DFT results

Crystal & Space group & Theory & Result & expt. \\
\hline
ScFe4Sb12 & Im-3, No. 204 & DFT (r2SCAN) & energy above hull 118 meV/atom; cohesive energy 3.14 eV/atom; states at Fermi level 0.26 per eV per atom; unenhanced Sommerfeld coefficient 10.5 mJ/(mol K²); density 7.48 g/cm³; formation energy with spin-orbit coupling -0.010 eV/atom & - \\
V12PdPt3 & Pmmm, No. 47 & DFT (r2SCAN) & energy above hull 22 meV/atom; cohesive energy 5.23 eV/atom; states at Fermi level 1.05 per eV per atom; unenhanced Sommerfeld coefficient 39.8 mJ/(mol K²); density 9.83 g/cm³; formation energy with spin-orbit coupling -0.416 eV/atom & - \\
LaRhAsO & P4/nmm, No. 129 & DFT (r2SCAN) & energy above hull 0.0 meV/atom; cohesive energy 5.94 eV/atom; states at Fermi level 0.38 per eV per atom; unenhanced Sommerfeld coefficient 3.60 mJ/(mol K²); density 7.56 g/cm³ & - \\
Ni4GeB & C2/c, No. 15 & DFT (r2SCAN) & energy above hull 45 meV/atom; cohesive energy 5.02 eV/atom; states at Fermi level 0.53 per eV per atom; unenhanced Sommerfeld coefficient 7.44 mJ/(mol K²); density 8.57 g/cm³ & - \\
LaCo2Zn & R-3m & DFT (r2SCAN) & energy above hull 95 meV/atom; cohesive energy 3.80 eV/atom; states at Fermi level 0.58 per eV per atom; unenhanced Sommerfeld coefficient 5.48 mJ/(mol K²); density 6.97 g/cm³ & - \\
Sc4MgC2Te & P-6m2, No. 187 & DFT (r2SCAN) & energy above hull 47 meV/atom; cohesive energy 5.12 eV/atom; states at Fermi level 0.31 per eV per atom; unenhanced Sommerfeld coefficient 5.76 mJ/(mol K²); density 3.89 g/cm³; formation energy with spin-orbit coupling -0.699 eV/atom & - \\
Ba2NbO4 & I4/mmm, No. 139 & DFT (r2SCAN) & energy above hull 6 meV/atom; cohesive energy 6.15 eV/atom; states at Fermi level 0.30 per eV per atom; unenhanced Sommerfeld coefficient 4.90 mJ/(mol K²); density 6.36 g/cm³ & - \\
CaZnSb2 & Pnma, No. 62 & r2SCAN+rVV10 & energy above hull 16 meV/atom; cohesive energy 2.99 eV/atom; states at Fermi level 0.07 per eV per atom; unenhanced Sommerfeld coefficient 0.68 mJ/(mol K²); density 5.70 g/cm³; formation energy with spin-orbit coupling -0.615 eV/atom & - \\
La2NiRh & P2_1/m, No. 11 & DFT (r2SCAN) & energy above hull 8 meV/atom; cohesive energy 5.02 eV/atom; states at Fermi level 0.60 per eV per atom; unenhanced Sommerfeld coefficient 5.64 mJ/(mol K²); density 7.86 g/cm³ & - \\
PdV2Se2S4 & C2/m, No. 12 & r2SCAN+rVV10 & energy above hull 97 meV/atom; cohesive energy 4.28 eV/atom; states at Fermi level 0.20 per eV per atom; unenhanced Sommerfeld coefficient 4.14 mJ/(mol K²); density 4.94 g/cm³ & - \\
MgRhCuIn & Pmmm & DFT (r2SCAN) & energy above hull 60 meV/atom; cohesive energy 3.69 eV/atom; states at Fermi level 0.42 per eV per atom; unenhanced Sommerfeld coefficient 4.00 mJ/(mol K²); density 8.10 g/cm³ & - \\
Sr2PdZnN & P2_1/m, No. 11 & DFT (r2SCAN) & energy above hull 72 meV/atom; cohesive energy 3.39 eV/atom; states at Fermi level 0.42 per eV per atom; unenhanced Sommerfeld coefficient 5.00 mJ/(mol K²); density 5.33 g/cm³ & - \\
La3Sn2O & Pnma, No. 62 & DFT (r2SCAN) & energy above hull 74 meV/atom; cohesive energy 5.15 eV/atom; states at Fermi level 0.37 per eV per atom; unenhanced Sommerfeld coefficient 5.22 mJ/(mol K²); density 6.01 g/cm³; formation energy with spin-orbit coupling -1.626 eV/atom & - \\
ScPdAuGa & F-43m, No. 216 & DFT (r2SCAN) & energy above hull 90 meV/atom; cohesive energy 4.34 eV/atom; states at Fermi level 0.46 per eV per atom; unenhanced Sommerfeld coefficient 4.32 mJ/(mol K²); density 10.35 g/cm³; formation energy with spin-orbit coupling -0.755 eV/atom & - \\
BaCa2IrO5 & Immm, No. 71 & DFT (r2SCAN) & energy above hull 52 meV/atom; cohesive energy 5.50 eV/atom; states at Fermi level 0.21 per eV per atom; unenhanced Sommerfeld coefficient 4.32 mJ/(mol K²); density 6.50 g/cm³; formation energy with spin-orbit coupling -2.451 eV/atom & - \\
HfTiNb & C2/m & DFT (r2SCAN) & energy above hull 69 meV/atom; cohesive energy 5.77 eV/atom; states at Fermi level 1.05 per eV per atom; unenhanced Sommerfeld coefficient 7.44 mJ/(mol K²); density 9.17 g/cm³; formation energy with spin-orbit coupling 0.057 eV/atom & - \\
RuCuGa2 & Cmme, No. 67 & DFT (r2SCAN) & energy above hull 45 meV/atom; cohesive energy 4.25 eV/atom; states at Fermi level 0.31 per eV per atom; unenhanced Sommerfeld coefficient 2.92 mJ/(mol K²); density 9.43 g/cm³ & - \\
LaYAu2 & Amm2, No. 38 & DFT (r2SCAN) & energy above hull 20 meV/atom; cohesive energy 4.63 eV/atom; states at Fermi level 0.63 per eV per atom; unenhanced Sommerfeld coefficient 5.92 mJ/(mol K²); density 10.03 g/cm³; formation energy with spin-orbit coupling -0.942 eV/atom & - \\
uranium dodecaboride (UB12) & Fm-3m, No. 225 & DFT (r2SCAN) & energy above hull 0.0 meV/atom; cohesive energy 6.41 eV/atom; states at Fermi level 0.24 per eV per atom; unenhanced Sommerfeld coefficient 7.4 mJ/(mol K²); density 5.91 g/cm³; formation energy with spin-orbit coupling -0.287 eV/atom & Sommerfeld coefficient 20 mJ/(mol K²), density 5.855 g/cm³ (UB12 type, powder, X-ray density), formation enthalpy -103.5 kcal/mol (298 K) \\
Ta3RhPt2 & P4/mmm, No. 123 & DFT (r2SCAN) & energy above hull 25 meV/atom; cohesive energy 7.40 eV/atom; states at Fermi level 0.63 per eV per atom; unenhanced Sommerfeld coefficient 8.94 mJ/(mol K²); density 17.98 g/cm³; formation energy with spin-orbit coupling -0.625 eV/atom & - \\
Ti2Mo & Pnma, No. 62 & DFT (r2SCAN) & energy above hull 40 meV/atom; cohesive energy 5.05 eV/atom; states at Fermi level 1.13 per eV per atom; unenhanced Sommerfeld coefficient 7.95 mJ/(mol K²); density 6.48 g/cm³ & - \\
Ca3Pd2Si4 & C2/m, No. 12 & DFT (r2SCAN) & energy above hull 97 meV/atom; cohesive energy 4.35 eV/atom; states at Fermi level 0.48 per eV per atom; unenhanced Sommerfeld coefficient 10.08 mJ/(mol K²); density 4.15 g/cm³ & - \\
LaIn4SnS8 & R3m, No. 160 & r2SCAN+rVV10 & energy above hull 135 meV/atom; cohesive energy 3.98 eV/atom; states at Fermi level 0.17 per eV per atom; unenhanced Sommerfeld coefficient 5.5 mJ/(mol K²); density 4.44 g/cm³; formation energy with spin-orbit coupling -0.912 eV/atom & - \\
bismuth monosulfide (BiS) & Cm, No. 8 & r2SCAN+rVV10 & energy above hull 116 meV/atom; cohesive energy 3.07 eV/atom; states at Fermi level 0.05 per eV per atom; unenhanced Sommerfeld coefficient 0.24 mJ/(mol K²); density 7.30 g/cm³; formation energy with spin-orbit coupling -0.187 eV/atom & BiS (phase not stated): density 7.7 g/cm³ \\